When high-temperature monoclinic BiPO4 is calculated with DFT-r2SCAN, the computed least direct gap slope with log volume is 1.55 eV and the hydrostatic bulk modulus is 55.4 GPa. As measured, BiPO4 (monazite-type monoclinic (phase II), P21/c) has a bulk modulus of 101 GPa (300 K, high-pressure powder XRD).

When cesium holmium zinc telluride (CsHoZnTe3) (Cmcm) is calculated with r²SCAN+rVV10 (remark: 4f levels left out), the computed least direct gap slope with log volume is 1.03 eV and the hydrostatic bulk modulus is 22.1 GPa.

When copper zinc gallium telluride (CuZn2GaTe4) (I-42m) is calculated with r²SCAN+rVV10, the computed least direct gap slope with log volume is -4.65 eV and the hydrostatic bulk modulus is 54.9 GPa.

When TaNbO2N2 (C2/m) is calculated with DFT-r2SCAN, the computed least direct gap slope with log volume is -2.04 eV and the hydrostatic bulk modulus is 220 GPa.

We ran r²SCAN+rVV10 on tungsten molybdenum telluride (W2MoTe6) (P3m1) and found that its computed least direct gap slope with log volume is -1.05 eV and its hydrostatic bulk modulus is 29.6 GPa.

When SnPO4F (Pnma) is calculated with DFT-r2SCAN, the computed least direct gap slope with log volume is -3.99 eV and the hydrostatic bulk modulus is 49.8 GPa.

When AlAsO3 (R-3) is calculated with r²SCAN+rVV10, the computed least direct gap slope with log volume is 2.37 eV and the hydrostatic bulk modulus is 28.7 GPa.

We ran DFT-r2SCAN on MgHfO3 (R3c) and found that its computed least direct gap slope with log volume is -4.44 eV and its hydrostatic bulk modulus is 171 GPa.

When rubidium calcium scandium chloride (RbCaScCl6) (P-31c) is calculated with r²SCAN+rVV10, the computed least direct gap slope with log volume is -0.62 eV and the hydrostatic bulk modulus is 13.1 GPa.

When KV6O11 (P21) is calculated with r²SCAN+U, the computed least direct gap slope with log volume is 0.84 eV, the log moment slope with log volume is 0.15 and the hydrostatic bulk modulus is 177 GPa.